Simulation summary

Measurements on Ca (Fm-3m) find a shear modulus of 8 GPa, a Young's modulus of 20 GPa (fcc), a Poisson's ratio of 0.31 (fcc, polycrystal, derived from measured elastic moduli), a C11 of 22.8 GPa (single crystal) and a C12 of 16 GPa (single crystal). Within r2SCAN+D3, fcc Ca (space group Fm-3m) is found to have an orientation-averaged shear modulus G of 9.11 GPa, an effective isotropic Young modulus Y of 23.4 GPa, an orientation-averaged Poisson's ratio of 0.285, an elastic stiffness c11 of 23.0 GPa, an elastic stiffness c12 of 15.7 GPa and an elastic stiffness c13 of 15.7 GPa.
Experimentally, Ir (Fm-3m) has a shear modulus of 210 GPa (fcc, 293 K), a Young's modulus of 517 GPa (fcc, 293 K, static), a Poisson's ratio of 0.26, a C11 of 580 GPa (single crystal, 300 K) and a C12 of 252 GPa (0 K). fcc Ir (space group Fm-3m) was studied in r2SCAN+D3, where its orientation-averaged shear modulus G equals 248 GPa, its effective isotropic Young modulus Y equals 614 GPa, its orientation-averaged Poisson's ratio equals 0.239, its elastic stiffness c11 equals 655 GPa, its elastic stiffness c12 equals 260 GPa and its elastic stiffness c13 equals 260 GPa.
Within optB86b-vdW, CaIrO3 (space group Cmcm) is found to have an orientation-averaged shear modulus G of 76.1 GPa, an effective isotropic Young modulus Y of 199 GPa, an orientation-averaged Poisson's ratio of 0.306, an elastic stiffness c11 of 382 GPa, an elastic stiffness c12 of 104 GPa and an elastic stiffness c13 of 80.9 GPa.
Experimentally, V2Hf (Fd-3m) has a Poisson's ratio of 0.37 (300 K, ultrasonic), a C11 of 128 GPa (Laves C15, 200 K) and a C12 of 102 GPa (Laves C15, 200 K). C15 V2Hf was studied in PBE0, where its orientation-averaged shear modulus G equals 70.5 GPa, its effective isotropic Young modulus Y equals 178 GPa, its orientation-averaged Poisson's ratio equals 0.261, its elastic stiffness c11 equals 224 GPa, its elastic stiffness c12 equals 52.5 GPa and its elastic stiffness c13 equals 84.9 GPa.
When VTbO4 (I41/amd) is measured, the C11 is 240 GPa and the C12 is 55 GPa. zircon VTbO4 was studied in r²SCAN, where its orientation-averaged shear modulus G equals 52.9 GPa, its effective isotropic Young modulus Y equals 141 GPa, its orientation-averaged Poisson's ratio equals 0.335, its elastic stiffness c11 equals 260 GPa, its elastic stiffness c12 equals 48.9 GPa and its elastic stiffness c13 equals 89.2 GPa.
Experiment gives CoTi (Pm-3m) a shear modulus of 54 GPa, a Young's modulus of 143 GPa, a C11 of 203 GPa (rectangular parallelepiped resonance) and a C12 of 129 GPa (rectangular parallelepiped resonance). Within PBE0, CsCl-type CoTi is found to have an orientation-averaged shear modulus G of 111 GPa, an effective isotropic Young modulus Y of 267 GPa, an orientation-averaged Poisson's ratio of 0.204, an elastic stiffness c11 of 284 GPa, an elastic stiffness c12 of 83.1 GPa and an elastic stiffness c13 of 83.1 GPa.
CoP3 skutterudite was studied in vdW-DF3-opt2, where its orientation-averaged shear modulus G equals 120 GPa, its effective isotropic Young modulus Y equals 285 GPa, its orientation-averaged Poisson's ratio equals 0.191, its elastic stiffness c11 equals 327 GPa, its elastic stiffness c12 equals 67.2 GPa and its elastic stiffness c13 equals 67.2 GPa.
In the lab, EuS (Fm-3m) shows a C11 of 130 GPa (ultrasonic velocity) and a C12 of 11 GPa (ultrasonic velocity). rock salt EuS was studied in vdW-DF-cx, where its orientation-averaged shear modulus G equals 43.5 GPa, its effective isotropic Young modulus Y equals 105 GPa, its orientation-averaged Poisson's ratio equals 0.209, its elastic stiffness c11 equals 165 GPa, its elastic stiffness c12 equals 8.0 GPa and its elastic stiffness c13 equals 8.0 GPa.